Crystal; Symmetry; Case; measured; Method; Remark; Result
MgAg₆Sn; P6̄m2; -; -; r2SCAN, for the best-conducting or the mean polarisation; -; lowest plasmon energy (best-conducting or mean polarization) 7.84 eV
Tl₃PaS₄; I4̄3m; -; -; r2SCAN+rVV10; -; cell volume per atom 28.2 A^3/atom
ordered Zr₀.₅Ti₀.₅N; P6̄m2; -; -; PBEsol; without LO-TO splitting; ω_max(Γ) 681 cm-1
chlorothiodithiazyl chloride; P2₁; -; -; HSE06; -; calculated min. direct gap 2.44 eV
TaNbW2S8; -; I substituting for S (next to 1 Nb, 1 Ta and 1 W) in a sheet, 1 in 24; -; PBE; -; average DOS within approximately ±0.4 eV of the Fermi level 0.379 states/eV per atom
CrGeO₄; I4₁/a; transition: Curie; -; PBE force theorem; -; "Weiss constant θ from force-theorem Jij 394 K; force-theorem magnon bandwidth 185 meV; force-theorem spin wave stiffness coefficient 172 meV Å²"
BaCu₂O₃; Cmmm; -; -; r²SCAN; -; "mass density 5.79 g/cm3; decomposition energy (negative if stable) 11 meV/atom; cohesive energy per atom 4.55 eV/atom"
hcp Zn; P63/mmc; at 20 GPa; -; LDA; -; average DOS within approximately ±0.2 eV of the Fermi level 0.120 states/eV per atom
CuI, doped with 10^18.5 cm⁻³ Zn, grown at 350 °C with anion share 0.6; -; -; -; HSE (33% exact exchange) with PBEsol spin-orbit shift; -; EA − EV 0.150 eV
magnesium germanium nitride; R3̄m; -; -; PBEsol; -; cell volume per atom 9.5 A^3/atom
K₂ZnMnF₆; P4/mmm; -; -; r2SCAN+U; -; "mass density 3.70 g/cm3; decomposition energy (negative if stable) 3 meV/atom"
Hf₂N₂IBr; -; freestanding sheet, two layers, turned 180°, I over Hf; -; PBE+D3(BJ); doubtful; ionization potential 5.34 eV
GdMnSi; P4/nmm; -; -; r2SCAN, with faces that a learned potential relaxed and DFT didn't; -; E_f (5 nm NP, from slabs relaxed by MLIP, not DFT) -0.422 eV/atom
wurtzite ZnS; P63mc; -; hole mass 1.4 m_e (along c, top); PBEsol+D3; -; hole effective mass mh* harmonically averaged over directions 0.433 m_0
NaNbTe₂; P6₃/mmc; -; -; r2SCAN+rVV10; -; calculated min. direct gap 0.97 eV
CsGeVO₄; P3m1; gap: G0W0; -; the Bethe-Salpeter equation (on r2SCAN's bands); -; "lowest singlet exciton binding energy from the Bethe–Salpeter equation 1.167 eV; energy separation from S1 to the first bright excitonic state 0.000 meV; energy of the first non-dark singlet exciton relative to the lowest singlet 0.000 meV; total oscillator strength density of the lowest-lying bright exciton 0.59 per nm³; polarization-maximized oscillator strength of the lowest bright excitonic transition 0.9 per nm³; E(S1) − E(T1) 149.4 meV"
AlSb doped to 10^19.73 cm⁻³ with zinc, grown at 900 °C in 10^−1 bar of hydrogen with the anion chemical potential a fraction 0.8 of the way from the anion-poor to the anion-rich limit, and subsequently annealed at 450 °C; -; -; -; HSE (33% exact exchange) defect energies in mass action; -; "log10 of the hole concentration in cm⁻³ 19.72; solid solubility as log10(atoms/cm³) 20.34; supersaturation of the dopant -0.302 eV"
TbAs; Fm-3m; -; -; phonons alone in PBEsol, at 300 K; -; electron mean free path λ (300 K) 27.2 nm
RbKGe2I6; P1; -; -; r²SCAN; -; cell volume per atom 42.2 A^3/atom
KNa₂Bi₃; Pmmm; -; -; r2SCAN+rVV10, for the best-conducting or the mean polarisation; -; lowest plasmon energy (best-conducting or mean polarization) 3.66 eV
CuTiCl₂F₄; I4̄m2; -; -; r2SCAN+U; -; "mass density 3.04 g/cm3; decomposition energy (negative if stable) 95 meV/atom; DOS at the Fermi level 0.25 per eV per atom"
HfBeZn; P6₃/mmc; -; -; r²SCAN; -; magnetization M 0.00 μB per atom
PrOs₂B₂; Fddd; -; -; PBE; -; formation enthalpy -0.40 eV/atom
dimagnesium tricarbide; Fdd2; -; Mg2C3 (Pnnm): formation enthalpy 79.5 kJ/mol, or 0.165 eV/atom (298 K); r2SCAN+rVV10; -; formation enthalpy 0.14 eV/atom
CuTe₂Cl; P2₁/c; freestanding sheet, 2 layers; -; PBE+D3(BJ); -; energy of cleavage 0.46 J/m2
SrIrSn₂; Cmcm; -; -; r²SCAN; -; cell volume per atom 24.4 A^3/atom
LuCuS₂; R3m; -; -; r²SCAN; -; "mass density 6.28 g/cm3; decomposition energy (negative if stable) 59 meV/atom; cohesive energy per atom 5.03 eV/atom"
LiIrS2; P-3m1; -; -; r2SCAN+rVV10; -; "mass density 6.99 g/cm3; decomposition energy (negative if stable) 7 meV/atom; cohesive energy per atom 4.73 eV/atom"
NaNbN₂; R3̄m; -; -; HSE06; -; "calculated min. direct gap 2.27 eV; mass density 5.05 g/cm3"
manganous ferrite; P2/m; -; MnFe2O4 (jacobsite, Fd-3m): density 5.1 g/cm³; r2SCAN+U; -; "mass density 4.93 g/cm3; decomposition energy (negative if stable) 155 meV/atom"
Ra₂NiPdH₆; I4/mmm; -; -; r²SCAN; -; magnetization M 0.00 μB per atom
SrPd2As2; I4/mmm; wavelength: 633, thickness: 10; -; PBEsol; -; "ΔR between polarizations at 633 nm 34 points; mean absorption cross section per unit volume of a small sphere in water at wavelengths from 400 to 700 nm 22.4 μm² per μm³; mean absorption cross section per unit volume of a small sphere in water at wavelengths from 700 to 1350 nm 8.6 μm² per μm³; ⟨ε2^inter⟩ (λ = 800–2500 nm) 15.1"